DFT results

According to r²SCAN+SOC, hole carriers in YInP2O8 [I-4m2] has a Seebeck coefficient at 600 K and a carrier concentration of 1e+18 cm⁻³ of 784 μV K⁻¹, a Seebeck coefficient at 600 K and a carrier concentration of 1e+19 cm⁻³ of 586 μV K⁻¹, a Seebeck coefficient at 600 K and a carrier concentration of 1e+20 cm⁻³ of 390 μV K⁻¹ and a Seebeck coefficient at 600 K and a carrier concentration of 1e+21 cm⁻³ of 208 μV K⁻¹. According to WC, BiSr2I [Imma] has a theoretical bandgap of 0.37 eV. According to r2SCAN, Pt9Ni2Ti [P4/mmm] has a cohesive energy Ec including the spin-orbit interaction of 5.37 eV atom⁻¹. At the r2SCAN level, Sr on Hf's site next to interstitial H in HfZrO4 [Pc] (an ordered alloy) shows a trap level Et − Ev (-/3-) of 3.22 eV. At the HSE06+SOC level, hole carriers in N-phase sodium metaniobate shows a max. power factor/τ (T = 300 K) of 40 ×10¹⁰ W/(m K² s), a max. power factor/τ (T = 600 K) of 65 ×10¹⁰ W/(m K² s) and a max. power factor/τ (T = 900 K) of 76 ×10¹⁰ W/(m K² s). According to r²SCAN with HSE06 band edges, Ni at the Ba position in NiAs-type baria has a trap level Et − Ev (-/2-) of 3.40 eV and a trap depth Ec − Et (-/2-) of 0.41 eV. According to r²SCAN+U, Ce2I3Cl2 [C2/m] has a Ce spin moment magnitude (with SOC) of 1.35 μ_B. According to a dielectric-dependent hybrid+SOC, the AgTaxNb1−xO3 (x = 0.5)/LaAlxSc1−xO3 (x = 0.75) heterojunction on LaGaO3(001) has a VBO (first layer − the second layer) of 0.771 eV, a theoretical energy gap of the first layer of 2.602 eV and a theoretical energy gap of the second layer of 6.087 eV. According to HSE06, the Ag interstitial in La40O60 glass (⟨…⟩ over sites) (remark: this method failed its lab check; a learned potential made the glass) has a U_eff (q = +2) of 0.00 eV, a U_eff (q = +1) of 2.38 eV and a U_eff (q = 0) of -0.46 eV. At the r2SCAN level, Zn4PdNi3 [R-3m] shows a real permittivity ε′ at 633 nm of -5.9 and an absorptive part ε2 of the complex permittivity for 633 nm light of 13. At the r²SCAN+rVV10 level, TmTlTe2(0001) surface [R-3m] (outermost layer a half-occupied layer of Tl, subsurface Te, from the bulk band edges) (remark: 4f levels left out) shows a VBM depth below vacuum of 3.24 eV. Measurements on CoB (Pnma) find a band gap of 0 eV (a metal, no gap). According to r2SCAN, cobalt monoboride [I4_1/amd] has a theoretical bandgap of 0.00 eV. At the r2SCAN level, Pt at the Au position in Au3Ni2Ti3 [P-62m] (1 of 9 replaced) shows a unit-cell edge length a of 6.757 Å, a c-axis lattice parameter of 3.054 Å, a doped-site bond distance d_avg, averaged over the 12 nearest neighbours of 2.808 Å and a lattice volume change on a per-atom basis of -0.646 %. As measured, unstrained BaWO4 (scheelite, tetragonal, I41/a) has a highest zone-centre phonon of 924 cm⁻¹ (powder, Raman). At the HSE06 level, tetragonal barium tungsten oxide (under +3.6% shear between [110] and [001]) (remark: without LO-TO splitting) shows a top zone-centre optical mode of 960 1/cm. According to r2SCAN, MnCe3Li3Se8 [R-3m] has an E_form of -1.64 eV atom⁻¹. At the optB86b-vdW level, Be4SO3 [Amm2] (under biaxial strain of -1% in the (001) plane) shows an elastic strain energy of 1.988 meV/atom and an average in-plane stress (σxx + σyy)/2 (tensile > 0) of -3.320 GPa.